Compound; Space group; Case; Theory; Remark; Calculated band gap [eV]; measured
alpha-magnesium pyrovanadate; -; -; r²SCAN+rVV10; -; 3.57; -
Ba2InSbP; P21/m; -; DFT-HSE06; -; 0.00; -
monoclinic Zn₂Cs₂S₃; C2/m; -; DFT-HSE06; -; 3.04; -
rhombohedral HfYN₂ (112̄0) surface; R3̄m; slab thickness = 6.5 Å; DFT-HSE06; -; 0.00; -
orthorhombic SrKPS₄; Pnma; -; DFT-HSE06; -; 3.73; band gap = 3.92 eV (orthorhombic, TlEuPS4 type, powder, 300 K, UV-vis diffuse reflectance)
ScIr3B3; P63/m; -; DFT-r2SCAN; -; 0.00; -
triclinic HgAg₂Br₂I₂; P1; +0.75% biaxial strain parallel to (010); revM11; -; 6.69; -
BaNdAlO4; I4mm; -; an optimally tuned hybrid; 4f levels left out; 5.01; -
TbPdAs; Pnma; -; DFT-HSE06; 4f levels left out; 0.00; -
Ti6NiAl; Pm-3; +1% biaxial strain in the (001) plane, other dimensions held; DFT-HSE06; -; 0.00; -
rhombohedral InAuTe₂; R3m; -; DFT-r2SCAN; -; 0.00; -
monoclinic GeSiC; Cm; -; HISS+SOC; -; 0.00; -
claudetite (diarsenic trioxide); -; -; DFT-HSE06; -; 5.02; band gap = 4.0 eV (monoclinic)
Rb3ScU2S6; C2/m; -; DFT-HSE06; -; 0.66; -
scheelite-type barium tungstate; -; -3% biaxial strain parallel to (001); DFT-HSE06; -; 6.39; -
Pu2O3; P-3m1; +1.2% uniaxial strain along [11-20]; DFT-HSE06; doubtful; 1.55; -
monoclinic SnY₃Se₂; C2/c; -; DFT-HSE06; -; 0.00; -
rhombohedral Ga₂Tl₂Se₃Te; R3m; +0.8% biaxial strain parallel to (0001); HSE06+D3(BJ); -; 0.39; -
wurtzite InAs; P63mc; +2% uniaxial strain along [0001]; DFT-HSE06; -; 0.33; InAs (wurtzite, P63mc): band gap = 0.48 eV (nanostructure, 10 K, polarized photocurrent spectroscopy)
rhombohedral AgCo; R3̄m; -; r²SCAN-L; -; 0.00; -
Al2TeSe; P-3m1; -; DFT (LDA); -; 0.72; -
Al7PAs2Sb4; R3m; at 2 GPa; GW (G0W0 from PBEsol); -; 1.21; -
trigonal CuPd₂Mg₆ (112̄0) surface; P3̄m1; slab thickness = 4.6 Å; DFT-HSE06; -; 0.00; -
tetragonal AlAgMg₂Te₄; I4̄2m; -1% biaxial strain parallel to (100); GW (G0W0 from HSE06); -; 3.18; -
trigonal UBaTlBr₆; P3̄1c; -; DFT-HSE06; -; 2.96; -
monoclinic ScKRb₂Br₆; C2/m; -; DFT-HSE06; -; 4.77; -
Bi4TeS5; C2/m; -; DFT-HSE06; -; 1.02; -
trigonal Cd₃PCl₃; P3̄m1; -; GW (G0W0 from r²SCAN); -; 3.39; Cd3PCl3 (phase not stated): optical gap = 2.7 eV (UV-visible absorption)
orthorhombic MgCd₃S₂Te₂; Pmm2; +0.8% biaxial strain parallel to (100); DD-RSH-CAM; -; 1.89; -
monoclinic ThPbRb₂Se₄; P2/m; -; r²SCAN+rVV10; -; 1.94; -
tetragonal GaAgFe; P4/nmm; -; DFT-r2SCAN; -; 0.00; -
monoclinic CeSe₂I₂; C2/m; -; DFT-HSE06; -; 1.53; -